Calculated properties

At the PBE level, hexagonal close-packed Ni shows a cell volume per atom of 10.9 Å3/atom. In the lab, Ni (Fm-3m) shows a volume of 10.94 Å³/atom (diffraction).
According to HSE06, ZrOS (space group P213) has a calculated direct band gap of 4.291 eV.
At the r2SCAN+rVV10 level, AsTeCl (space group P63mc) shows a density of 4.91 g/cm3, an E_hull (compound itself excluded from the hull) of -2 meV per atom and a cohesive energy E_c of 2.70 eV/atom.
According to r2SCAN, RuCuBe2 (space group P4/mmm) has an E_hull (compound itself excluded from the hull) of 23 meV per atom and a N(E_F) of 0.29 per eV per atom.
According to r2SCAN, Sr2Fe2OS2F2 (space group I4/mmm) has a calculated bandgap energy of 0.66 eV.
According to r2SCAN, SrBiI (space group P4/nmm) has a density of 6.51 g/cm3, an E_hull (compound itself excluded from the hull) of -19 meV per atom, a cohesive energy E_c of 3.13 eV/atom and a N(E_F) of 0.24 per eV per atom.
According to r2SCAN, NaTl3 (space group Pm-3m) has a heat of formation of -0.09 eV/atom.
At the a calculation of effective masses (r2SCAN on HSE06+D3's structure, without spin-orbit coupling) level, Y2Br2Cl (space group C2/m) shows an average hole effective mass of 4.54 m_0, a conduction-band density of states effective mass of 3.25 m_0, a lowest eigenvalue of the electron effective-mass tensor at the r2SCAN level of 0.91 m_0, a maximum directional electron effective mass of 9.24 m_0, a splitting between the lowest and next conduction bands at the conduction band minimum of 0.36 eV and a DOS effective mass m_d* for holes of 8.05 m_0.
According to VASP (r2SCAN) with the Fermi model, 20 nm of Si with 4×10¹⁹ cm⁻³ As on 1×10¹⁸ cm⁻³ In, after 2 s at 900 °C with 3 times the interstitials has a dopant drive-in of 1.03 nm, a R_s of 1080 Ω/sq, a dopant roll-off at the junction of 0.446 nm/decade and a N_active at the surface of 3.84 10¹⁹ cm⁻³.
According to r2SCAN+D3(BJ), zincblende MgS has a cell volume per atom of 22.2 Å3/atom. Experimentally, MgS (Fm-3m) has a volume of 17.61 Å³/atom (diffraction).
According to r2SCAN, Eu4Cr2N5H3 (space group Pmmm) has a modulus of rigidity (G) of 85 GPa and a modulus of elasticity in tension of 212 GPa.
According to r2SCAN, Eu3ErGa2 (space group Pmc21) has a mean linear thermal expansion coefficient at 300 K within the full quasi-harmonic approximation (r2SCAN) of 15.1 ppm/K, an absolute ratio of negative- to positive-Grüneisen mode contributions to thermal expansion at 300 K, calculated with r²SCAN of 4 % and an adiabatic temperature rise per unit pressure at 300 K from r2SCAN of 9.1 K/GPa.
According to r2SCAN+rVV10, RbTlCl2 (space group P4/mmm) has a heat of formation of -1.73 eV/atom.
At the PBEsol level, WMoCSi (space group P3m1) shows a lowest Γ-point phonon frequency excluding acoustic modes (imaginary reported as negative) of 169.0 cm⁻¹, a phonon-limited basal-plane resistivity at 300 K of 26.62 uOhm cm, a ρ_ph(300 K) along c of 13.77 uOhm cm, an electron-phonon coupling constant λ of 0.313 and an electronic mean free path at T = 300 K of 7.973 nm.
According to PBE+D3(BJ), a two-dimensional crystal of ZrTiBr2 (space group P3m1) (1 layer) has a calculated bandgap energy of 0.00 eV.
At the rev-vdW-DF2 level, a sheet of SnPtS2Se2 (space group C2/m) (1 layer) shows a cleavage energy E_cl of 0.36 J m-2.
According to r2SCAN, Mg3PbSe4 (space group Pm-3m) has a density of 5.318 g/cm3, an avg. NN distance r_NN of 2.855 Å, a unit-cell edge length a of 5.709 Å, an average distance between Pb and its 6 nearest neighbours of 2.855 Å and an average distance between Mg and its 6 nearest neighbours of 2.855 Å.
At the r2SCAN level, BaCd2Sn2 (space group I4/mmm) shows an E_hull (compound itself excluded from the hull) of 5 meV per atom and a N(E_F) of 0.19 per eV per atom.
At the PBE+SOC level, A15 V3Si (space group Pm-3n) shows a calculated bandgap energy of 0.00 eV. In experiments on it, the band gap is 0 eV (a metal, no gap).
At the HSE06 level, SnSiO3 (space group R-3) shows a calculated bandgap energy of 3.54 eV.
At the HSE06 level, BaSr5O6 (space group Cmmm) shows a calculated smallest valence-to-conduction band separation at the same k-point of 4.03 eV.
At the HSE06 level, Bi2CdS4 (space group I-42d) shows a calculated smallest valence-to-conduction band separation at the same k-point of 1.92 eV.
At the PBE level, the (100) surface of Cs7Li2Si2O8 (space group P-1) shows a WF of 1.84 eV.
According to r2SCAN, NbMn6Ir6 (space group Cmmm) has a maximum atomic magnetic moment μ_max of 3.75 Bohr magnetons, a spontaneous magnetization of 0.01 T, a magnitude of the spin polarisation of the Fermi-level density of states of 13 % and an energy change from FM to the most stable non-FM ordering of -421 meV per magnetic atom.